With PBEsol, we obtain for wurtzite BeO an α_V/3 (300 K) of 4.256 ppm/°C, an average Grüneisen parameter at 300 K of 0.892, a C_P(T = 300 K) of 25.90 J/(mol K) and a 298.15 K entropy of 14.164 J/(mol K). As measured, it has a linear thermal expansion coefficient of 7.5 10⁻⁶/K (substrate ceramic), a Grüneisen parameter of 1.19 (298 K), a heat capacity of 6.11 cal/(mol K) (α, 298 K) and a standard entropy of 13.8 J/(mol K) (298 K).
Calculations on O1 Pd4 S3 (space group I-42m, tetragonal) with PBEsol yield an α_V/3 (300 K) of 3.709 ppm/°C, an average Grüneisen parameter at 300 K of 0.572, a C_P(T = 300 K) of 173.12 J/(mol K) and a 298.15 K entropy of 215.20 J/(mol K).
With PET-OMAD-S (machine-learned potential), we obtain for As2 Ge1 Mg1 (space group I-42d, tetragonal) an α_V/3 (300 K) of 5.977 ppm/°C, an average Grüneisen parameter at 300 K of 0.627, a C_P(T = 300 K) of 92.72 J/(mol K) and a 298.15 K entropy of 133.92 J/(mol K).
With PET-OMAD-S (machine-learned potential), we obtain for ε-ZrH₂ (space group I4/mmm, tetragonal) an α_V/3 (300 K) of 10.68 ppm/°C, an average Grüneisen parameter at 300 K of 2.145, a C_P(T = 300 K) of 30.90 J/(mol K) and a 298.15 K entropy of 35.04 J/(mol K). As measured, ZrH2 (I4/mmm) has a linear thermal expansion coefficient of 9.3 10⁻⁶/K (polycrystal, 297 to 573 K, X-ray diffraction), a heat capacity of 30.69 J/(mol K) (295.39 K) and a standard entropy of 35 J/(mol K) (single crystal, 298 K).
Calculations on Br2 K1 Tl1 (space group P4/mmm, tetragonal) with PBEsol yield an α_V/3 (300 K) of 37.47 ppm/°C, an average Grüneisen parameter at 300 K of 1.745, a C_P(T = 300 K) of 104.44 J/(mol K) and a 298.15 K entropy of 218.40 J/(mol K).
Calculations on HgTe (space group F-43m) with PBEsol yield an α_V/3 (300 K) of 5.572 ppm/°C, an average Grüneisen parameter at 300 K of 0.598, a C_P(T = 300 K) of 49.14 J/(mol K) and a 298.15 K entropy of 106.36 J/(mol K). In experiments on HgTe (F-43m), the linear thermal expansion coefficient is 4.6 10⁻⁶/K (300 K), the Grüneisen parameter is -1.2 (zincblende, low-temperature limit, from thermal expansion), the heat capacity is 53.8 J/(mol K) (300 K) and the standard entropy is 106.69 J/(mol K).
Calculations on Ga1 N2 Ti1 (space group P4/mmm, tetragonal) with PET-OMAD-S (machine-learned potential) yield an α_V/3 (300 K) of 10.57 ppm/°C, an average Grüneisen parameter at 300 K of 2.468, a C_P(T = 300 K) of 78.08 J/(mol K) and a 298.15 K entropy of 68.16 J/(mol K).
Calculations on CsCl-type CsI (space group Pm-3m) with r2SCAN yield an α_V/3 (300 K) of 48.33 ppm/°C, an average Grüneisen parameter at 300 K of 2.115, a C_P(T = 300 K) of 54.20 J/(mol K) and a 298.15 K entropy of 123.50 J/(mol K). Experiment gives it a linear thermal expansion coefficient of 50 10⁻⁶/K (298 to 323 K), a Grüneisen parameter of 2.01 (CsCl structure, high-temperature limit), a heat capacity of 52 J/(mol K) (300 K) and a standard entropy of 126 J/(mol K) (298 K).